formula & space group & case & experiment & method & remark & result \\
\hline
rhombohedral Cd$_4$S$_2$SeTe & R3m, rhombohedral & - & - & r²SCAN0 & - & calculated band-gap energy 1.67 eV \\
cubic Sr$_3$AlO & Pm$\bar{3}$m, cubic & - & - & DFT-LDA & - & K$_0$ 48 GPa \\
trigonal Ca$_3$LaIr$_8$ & P3m1, trigonal & - & - & r²SCAN & - & asymmetry parameter of the electric field gradient at La 0.00 \\
monoclinic TaPd$_2$Te$_3$ & P2$_1$/m, monoclinic & - & - & r²SCAN+rVV10 & - & K$_0$ 37 GPa \\
trigonal BaSrAg$_2$As$_2$ & P$\bar{3}$m1, trigonal & - & - & r²SCAN & - & calculated band-gap energy 0.22 eV \\
rhombohedral ZnAs$_2$Cl$_2$ & R$\bar{3}$m, rhombohedral & - & - & r²SCAN+D4 & - & shear modulus μ 14 GPa; Young's modulus E 36 GPa \\
87R-SiC & R3m & - & SiC (2H, P63mc): band gap = 3.3 eV (298 K, indirect, approximate) & HSE & - & calculated band-gap energy 2.88 eV \\
tetragonal MgHgCd$_2$S$_4$ & I$\bar{4}$2m, tetragonal & Li substitutional on Cd & - & HSE & - & (+/−) CTL above the VBM 0.52 eV; (+/−) CTL below the CBM 1.69 eV \\
tetragonal Nb$_2$PdAu & P4/mmm, tetragonal & - & - & r²SCAN & - & zz component of the Nb electric-field-gradient tensor in its principal axis system 1.26 ×10²¹ V/m²; magnitude of e²qQ/h at the Nb site 9.79 MHz; highest Nb NQR frequency 1.58 MHz; zz component of the Pd electric-field-gradient tensor in its principal axis system -3.98 ×10²¹ V/m²; asymmetry parameter of the electric field gradient at Pd 0.00 \\
cubic RuRh$_3$ & Pm$\bar{3}$m, cubic & - & - & HSEsol & - & DOS within ~0.4 eV of E$_F$ 0.925 states/eV per atom \\
triclinic C$_{22}$H$_{36}$CdN$_6$O$_{10}$S$_4$ & P$\bar{1}$, triclinic & - & - & r²SCAN+rVV10 shifted to the HSE06 gap & - & long-wavelength refractive index 1.78; optical permittivity ε$_{opt}$ 3.17; 589 nm refractive index 1.83; long-wavelength refractive-index anisotropy 0.222; birefringence at 589 nm 0.271; ν$_d$ 20 \\
monoclinic Ca$_4$Zn$_2$Ni$_3$Ru & Cm, monoclinic & - & - & DFT-LDA & doubtful: it includes the strain energy of another functional's geometry & energy of mixing ΔE$_{mix}$ (reference states: Ca$_2$ZnNi$_2$ and Ca$_2$ZnRu$_2$, both in space group Immm) 15.68 meV/atom \\
monoclinic C$_{18}$H$_{12}$N$_2$O$_2$Pt & P2$_1$/c, monoclinic & - & - & r²SCAN+rVV10 & - & formation enthalpy -0.08 eV atom⁻¹ \\
BeTe(110)/CuInS$_2$(110) heterostructure & - & - & - & HSE & this method missed its lab check & conduction band lineup (BeTe measured from CuInS$_2$) 1.79 eV \\
In$_{0.875}$Al$_{0.125}$As$_{0.8125}$Sb$_{0.1875}$–Ga$_{0.9375}$In$_{0.0625}$Sb heterointerface grown on GaSb(001) & - & - & - & HSE06+SOC & - & conduction band lineup (Ga0.9375In0.0625Sb measured from In0.875Al0.125As0.8125Sb0.1875) 0.650 eV; valence band lineup (In0.875Al0.125As0.8125Sb0.1875 measured from Ga0.9375In0.0625Sb) -0.513 eV; calculated band gap E$_g$ of In$_{0.875}$Al$_{0.125}$As$_{0.8125}$Sb$_{0.1875}$ 0.362 eV; calculated band gap E$_g$ of Ga0.9375In0.0625Sb 0.499 eV \\
rhombohedral Hg$_5$Se$_4$S & R3m, rhombohedral & mobile electrons & - & r²SCAN+SOC & The undoped crystal's own electrons and holes change the coefficient by 10 μV/K or more up to 10¹⁸ per cm³ at 300 K, up to 10¹⁹ at 600 K and up to 10¹⁹ at 900 K, and the second set's often at heavier doping and lower temperature too. Those values hang on the overlap, and on giving electrons and holes the same relaxation time. r2SCAN can close a real gap & Seebeck coefficient (1e+18 cm⁻³ doping, 900 K) -61 μV K⁻¹; Seebeck coefficient (1e+19 cm⁻³ doping, 900 K) -73 μV K⁻¹; Seebeck coefficient (1e+20 cm⁻³ doping, 900 K) -68 μV K⁻¹ \\
Eu2ThH8 & Immm & - & - & r²SCAN & - & E(VB) − E(VB−1) in the spin channel of the valence-band maximum 0.00 eV \\
trigonal Sr$_3$Ga$_3$Ge$_2$NbO$_{14}$ & P321, trigonal & - & - & GGA-PBEsol & - & atomic volume 13.4 Å3/atom \\
non-crystalline Ti$_{28.8}$Nb$_{3.9}$O$_{67.3}$ & - & - & - & r²SCAN+rVV10 & a learned potential made the glass & mass density (ρ) 4.005 g/cm³; elastic modulus 106.615 GPa; mean number of nearest neighbours around a cation 5.556; mean bond length ⟨d⟩ 1.935 Å; formation energy per atom -3.225 eV atom⁻¹ \\
Na3As & P63/mmc & - & - & r²SCAN & - & minimum sodium–arsenic bond distance d$_{min}$ 2.91 Å \\
CuAuS4 & P2/c & - & - & r²SCAN & - & mean net atomic charge of Cu from Bader analysis 0.59 e; mean net atomic charge of Au from Bader analysis 0.39 e; mean net atomic charge of S from Bader analysis -0.24 e \\
trigonal Sm$_2$O$_3$ & P$\bar{3}$m1, trigonal & - & Sm2O3 (C2/m): volume = 14.97 Å³/atom (diffraction) & r²SCAN & - & atomic volume 14.7 Å3/atom \\
LaSc2Ni9 & P63/mmc & - & - & r²SCAN & - & magnetization 0.080 T; spin polarization at the Fermi level -37 % \\
monoclinic Ca$_2$VF$_8$ & C2/m, monoclinic & - & - & r²SCAN+U & - & hull distance 0.0 meV/atom; calculated density 3.26 g/cm³ \\
cubic ZrHg$_3$ & Pm$\bar{3}$m, cubic & - & - & r²SCAN & - & shear modulus μ 21.4 GPa; Young's modulus E 59.7 GPa; Poisson's ratio (μ) 0.40; calculated density 13.4 g/cm³; modulus of hydrostatic compression 94.9 GPa; elastic anisotropy index Aᵁ 5.9 \\
orthorhombic MgCdSe$_2$ & Pmc2$_1$, orthorhombic & - & - & r²SCAN and r²SCAN+rVV10 & - & refractive index n$_a$ (E ∥ a) 2.262; refractive index for light polarized along the b axis 2.253; refractive index for polarisation parallel to the c-axis 2.273 \\
ZrNCl/WSi$_2$N$_4$ bilayer & - & - & - & r²SCAN+rVV10 with HSE06 band edges & - & conduction band lineup (ZrNCl measured from WSi$_2$N$_4$) -1.62 eV \\
orthorhombic ScHf$_2$Ga$_3$ & Imm2, orthorhombic & - & - & r²SCAN & - & calculated density 8.98 g/cm³; energy above the convex hull of competing phases 21 meV/atom; cohesive energy of the solid 4.82 eV atom⁻¹; DOS at the Fermi level 0.62 per eV per atom \\
orthorhombic SrNb$_2$O$_6$ & Pbam, orthorhombic & - & SrNb2O6 (monoclinic, P21/c): density = 5.11 g/cm³ (298 K) & r²SCAN & - & hull distance 22 meV/atom; cohesive energy of the solid 6.63 eV atom⁻¹; calculated density 5.10 g/cm³ \\
tetragonal MnCoTe$_2$ & P$\bar{4}$m2, tetragonal & two-dimensional crystal, 2 layers & - & rVV10 & doubtful & average nearest-neighbor distance 2.592 Å; thickness d from the bottommost to the topmost atom 9.764 Å; average spacing between adjacent layers 6.322 Å \\
Cs3RbMg2Br8 & P-3m1 & - & - & r²SCAN+SOC & - & magnitude of the valence-band spin splitting 0.00 meV; valence-band spin-splitting strength α$_v$ 0.00 eV Å; conduction band spin-splitting energy 0.00 meV; CB spin-splitting coefficient α 0.00 eV Å \\
Rh3B2 & Fdd2 & - & - & r²SCAN & - & zz component of the B electric-field-gradient tensor in its principal axis system 0.47 ×10²¹ V/m²; asymmetry parameter of the electric field gradient at B 0.65; magnitude of e²qQ/h at the B site 0.459 MHz; highest B NQR frequency 0.245 MHz \\